Simulation summary

Task: estimate the r²SCAN result for the 193Ir Mössbauer spectrum of RhIr3Ge4 (Pm).
Answer: site-averaged isomer shift δ$_{IS}$ (rel. to Ir metal) -0.63 mm/s

Task: estimate the r²SCAN result for Pd$_{7}$P$_{2}$Te (I4/mmm).
Answer: σ$_{abs}$/V for a small spherical nanoparticle in water at λ = 400–700 nm 19 μm²/μm³ and σ$_{abs}$/V for a small spherical nanoparticle in water at λ = 700–1350 nm 6.3 μm²/μm³

Q: What does r²SCAN give for Fe$_{3}$Co (Cmmm)?
A: The maximum phonon frequency is 322 cm-1, the first moment of the normalized phonon density of states is 233 cm-1, the equivalent Debye temperature for the first phonon frequency moment is 448 K, the widest gap in the phonon density of states is 0 cm-1, the zero-point energy is 43.4 meV atom⁻¹ and the constant-volume specific heat capacity at 298 K is 0.395 J/(g K).

Task: estimate the HSE result for GeMoO$_{5}$ (P4/n).
Answer: computed energy gap 4.06 eV

Task: estimate the r²SCAN result for SrAg2In2 (I4/mmm).
Answer: indium electric field gradient (V$_{zz}$) 2.33 ×10²¹ V/m², electric field gradient asymmetry η at the indium nucleus 0.00, magnitude of C$_{Q}$(In) 43.5 MHz and maximum indium nuclear quadrupole resonance (NQR) frequency 7.25 MHz

Q: What does r2SCAN+U give for BaNpMoO$_{6}$ (C2)?
A: The hull distance is 227 meV atom⁻¹ and the density is 6.25 g/cm^3.

Q: What does r2SCAN+rVV10 with HSE06 band edges give for In vacancy in AgCd2InS4 (I-42m) (in the growth that favours it most) (remark: further charges may be stable)?
A: The E$_{form}$ (E$_{F}$ at midgap) is 2.76 eV.

Q: What does r²SCAN give for PtCuSi (F$\bar{4}$3m)?
A: The heat of formation is -0.40 eV/atom.

Task: estimate the r2SCAN0 result for FeB-type MnB (Pnma).
Answer: volume 9.6 Å³/atom
In the lab, MnB (Pnma) shows a volume of 8.59 Å³/atom (300 K, diffraction).

Q: What does r²SCAN give for W$_{2}$B (I4/m)?
A: The volume is 12.3 Å³/atom.
Experiment gives W2B (I4/mcm) a volume of 12.26 Å³/atom (diffraction).

Q: What does LDA give for CoAsTe (Pmn2$_{1}$) (at the lattice parameters of IrAsTe)?
A: The mean density of states in a window of roughly ±0.2 eV centred on E$_{F}$ is 0.295 states/eV per atom.

Task: estimate the r2SCAN+rVV10 with HSE06 band edges result for Zn$_{2}$SnO$_{4}$(010) [spinel (110)] with an InAs(110) overlayer.
Answer: E$_{v}$(InAs) - E$_{v}$(Zn$_{2}$SnO$_{4}$) 2.00 eV and E$_{c}$(InAs) - E$_{c}$(Zn$_{2}$SnO$_{4}$) -0.53 eV